DFT results

| crystal | space group | system | measured | functional | remark | result |
|---|---|---|---|---|---|---|
| TiPS | Immm | - | - | PBEsol+DMFT | - | largest local d moment surviving at long times in the paramagnet 0.067 Bohr magnetons; maximum instantaneous local moment of a d shell 1.547 Bohr magnetons; m*/m_band 1.072 |
| HfZrTiNi₃PdAs₄ | Pm | - | - | DFT-r2SCAN | - | occupation n_5d per Hf atom 3.2; centroid of the occupied Hf 5d PDOS (E_F = 0) -3.41 eV; occupation n_4d per Zr atom 3.2; centroid of the occupied Zr 4d PDOS (E_F = 0) -3.05 eV; occupation n_3d per Ti atom 2.9; centroid of the occupied Ti 3d PDOS (E_F = 0) -2.27 eV |
| Tl₄SnTe₃ | I4/mcm | temperature: 600, bands: hse06, doping: 21 | - | Boltzmann transport at a constant relaxation time (r²SCAN's bands fitted to HSE06's, with spin-orbit coupling) | - | n-type PF_max (600 K, τ = 10 fs) 28.2 μW/(cm K²); peak thermoelectric power factor (PF) for electrons along the most favorable axis at 600 K with a constant relaxation time of 10 fs 34.3 μW/(cm K²); peak σS² along the most favorable axis relative to σS² along the least favorable axis at equal n-type doping (600 K) 1.9; S (p-type, 10²¹ cm⁻³, 600 K, constant τ) 71 uV/K; hole conductivity effective mass at p = 10²¹ cm⁻³ and 600 K 0.54 m_e; Fermi surface complexity factor at a hole concentration of 10²¹ cm⁻³ and 600 K 3.4 |
| CoIrTe₆ | R-3 | - | - | DFT-HSE06 | - | calculated SOC-corrected band gap 0.00 eV |
| SrIn₂O₄ | Pnma | - | volume = 13.10 Å³/atom (diffraction) | DFT-PBEsol | - | atomic volume 13.2 Å³ per atom |
| Fe₅Co₃B₄ | Cm | V(Co)× defect (next to 4 B, 4 Co and 7 Fe), 36-atom supercell, referenced to the pure elements | - | BEEF-vdW | doubtful: it includes the strain energy of another functional's geometry | ΔE_f 1.89 eV |
| La2Ir3CuGa4 | P-4m2 | - | - | optB88-vdW | - | density of electronic states g(E) within roughly 0.2 eV on either side of the Fermi level 0.716 states/eV per atom |
| V₂Pt₉Au | P4/mmm | - | - | DFT-r2SCAN | - | magnetic moment per atom 0.00 μB per atom |
| tetragonal Pb₂ZrTiO₆ (100) [perovskite (110)] deposited on cubic Si (100) | - | - | - | r²SCAN+rVV10 | - | shortest nearest-neighbor distance across the interface 1.66 Å |
| Hf₂SnGeO₈ | Immm | - | - | SevenNet-0 (machine-learned potential) | - | atomic volume 11.9 Å³ per atom |
| Ag₇Cu₂Sn₃ | P3m1 | - | - | PET-OMat-S (machine-learned potential) | - | softest optical mode frequency at q = 0 (negative if unstable) 10.40 cm^-1 |
| Sc₄PdZn₃ | P4/mmm | - | - | DFT-r2SCAN | - | ε_2 at 3 eV excluding the intraband (Drude) term 10; ε_2 at 5 eV excluding the intraband (Drude) term 10 |